Al2CaS2Se2 (space group Fddd) by a hybrid's calculation of manganese's light (HSE06 ΔSCF on r2SCAN+U's structure, scaled to measurement) => energy of Mn²⁺'s emission 2.03 eV
Ti3Sn (space group Pmmn) by r2SCAN => net moment 0.00 μB per atom
Ga4In4Se5Te3 (space group Pm), neutral point defect Te_Se (site 2 of 5), 32 atoms per supercell by r2SCAN+D3(BJ) => mean outward shift of the defect site's first shell of neighbours 0.068 Å, largest shift of a host atom 0.108 Å
Ba2Pt6SnZn (space group C2/m) by r2SCAN => mean Bader charge (Ba) 1.38 e, mean Bader charge (Pt) -0.66 e, mean Bader charge (Zn) 0.45 e, mean Bader charge (Sn) 0.76 e
BaGeSi (space group P213) by r2SCAN shifted to the HSE06 gap => direct absorption at 589 nm 66 per μm, efficiency of an ideal solar cell 0.5 μm thick by direct absorption 10.7 %
AsPZr2 (space group R3m) by r2SCAN => shear modulus 80.9 GPa, Young's modulus 202 GPa, Poisson ratio 0.25, density 6.15 g/cm³, hydrostatic bulk modulus 134 GPa, universal anisotropy index 0.43
junction between Al0.8125In0.1875Sb and Ga0.6875In0.3125Sb, strained to Ga0.6875In0.3125Sb (001) by HSE06 + SOC => electron barrier from the first layer into the second -0.808 eV, hole barrier from the first layer into the second -0.380 eV, calculated first layer's gap 1.470 eV, calculated second layer's gap 0.282 eV
Sr2AgGa (space group P4/mmm) by PBEsol (remark: doubtful) => mean Fermi velocity 4.181 10⁵ m/s
AlBHgO6Sn (space group R3) by r2SCANh => calculated band gap 2.69 eV
CdMgSb2 (space group R3m) by r2SCAN+rVV10 => net moment 0.00 μB per atom
dwornikite (NiSO4·H2O) by r2SCAN+U shifted to the HSE06 gap => onset of direct absorption at 1 per μm 5.82 eV, calculated onset above band gap 0.16 eV, onset of direct absorption at 10 per μm 6.44 eV, direct absorption at 589 nm 0.00 per μm, efficiency of an ideal solar cell 0.5 μm thick by direct absorption 0.0 %
CoPt4 (space group R-3m) by r2SCAN + SOC => orbital moments (spins along c, Co) 0.102 μB
Al2Si2Sr3(013) slab (space group Immm), Sr-terminated, with Al beneath by r2SCAN => outer atoms move out from slab middle (Sr) -0.24 Å
B3FeTa (space group Cmcm) by r2SCAN => energy of formation -0.53 eV per atom
Ca4ISbTe2 (space group I4/mmm) by r2SCAN+rVV10 => electrons per atom (filled shells, Sb 5s) 1.8, band centre from the valence band top (filled shells, Sb 5s) -7.81 eV, electrons per atom (filled shells, Sb 5p) 5.0, band centre from the valence band top (filled shells, Sb 5p) -0.69 eV, electrons per atom (filled shells, Te 5s) 1.8, band centre from the valence band top (filled shells, Te 5s) -10.57 eV
AgP2ScSe6 (space group P-31c) by HSE06 => electronic permittivity 6.97, refractive index 2.64, birefringence 0.520, reflectance below the gap 0.203, electronic polarisability 38.6 Å³ per formula unit
CaHNaO4Si (space group P21), point defect V_O, site 2a: 0.29 0.69 0.29 by r2SCAN with HSE06 band edges (remark: further charges may be stable) => transition level above valence band (+2/0) 2.15 eV, transition level below conduction band (+2/0) 4.14 eV
tungsten telluride (space group P-6m2) by r2SCAN + SOC (remark: The undoped crystal's own electrons and holes change the coefficient by 10 μV/K or more up to 10¹⁹ per cm³ at 900 K, and the second set's often at heavier doping and lower temperature too. Those values hang on the gap, and on giving electrons and holes the same relaxation time. r2SCAN usually makes a gap too narrow) => undoped conductivity over relaxation time (a, 600 K) 0.0075 ×10¹⁸ per Ω m s, undoped conductivity over relaxation time (a, 900 K) 0.16 ×10¹⁸ per Ω m s
CdMg3Pd6Si2 (space group R3m) by PET-MAD-S 1.6 (machine-learned potential) => elastic Debye temperature 346.1 K
NbO6SrV (space group P3), valence-band holes by r2SCAN + SOC => Seebeck coefficient at 300 K (doping 1e+18 per cm³) 804 μV/K, Seebeck coefficient at 300 K (doping 1e+19 per cm³) 605 μV/K, Seebeck coefficient at 300 K (doping 1e+20 per cm³) 408 μV/K, Seebeck coefficient at 300 K (doping 1e+21 per cm³) 215 μV/K
Rh12Si7Y2 (space group P-3) by r2SCAN => permittivity at 633 nm (ε1) -2.7, permittivity at 633 nm (ε2) 24
Ag7Cu3(110) slab (space group P4mm), thickness t = 4.0 Å by HSE06 => density of states within about 0.2 eV of the Fermi level 0.265 states/eV per atom
Cl5Cu2Rb2 (space group Ima2) by HSE06 => calculated band gap 0.00 eV
Ba3Ga2Ge2 (space group Immm), point defect Sn_Ga, 1/10 substitution by r2SCAN+rVV10 => density of states within about 0.4 eV of the Fermi level 0.376 states/eV per atom
Bi2RuY5 (space group Pnma) by r2SCAN+rVV10 => energy above hull 0.0 meV/atom, cohesive energy 4.93 eV/atom, density 7.23 g/cm³, formation energy with spin-orbit coupling -0.727 eV/atom
SrPdGa2 (space group R-3m) by r2SCAN => absorption of a small sphere in water (400 to 700 nm) 29 μm²/μm³, absorption of a small sphere in water (700 to 1350 nm) 7.2 μm²/μm³
Br6CaCsSb(11-20) slab (space group P312), thickness t = 7.3 Å by optB88-vdW => surface electron affinity 4.25 eV
AgLaO8Se2(01-1) slab (space group P-1), O-terminated, with a half layer of O, LaSe and O beneath by r2SCAN => tensile surface stress averaged over directions 0.9 N/m
BaSr2CaSb2O (space group I4mm) by HSE06 + SOC => undoped Seebeck coefficient (600 K) -202 μV/K, undoped Seebeck coefficient (900 K) -184 μV/K
Hf2ZrPt4Sb4 (space group I-42m), electrons by HSE06 + SOC => highest power factor over relaxation time (with a coefficient of at least 100 microvolt per K, 300 K) 15 ×10¹⁰ W/(m K² s)
Ag2MgS4Si (space group I-42m) by r2SCAN => volume 21.7 Å³ per atom
cubic YSe(100) on a palmierite-type Sr3V2O8(0001) substrate by r2SCAN+rVV10 with HSE06 band edges (remark: this method failed a lab check: a barrier's change between two metals on one substrate) => electron barrier 0.47 eV, hole barrier 4.76 eV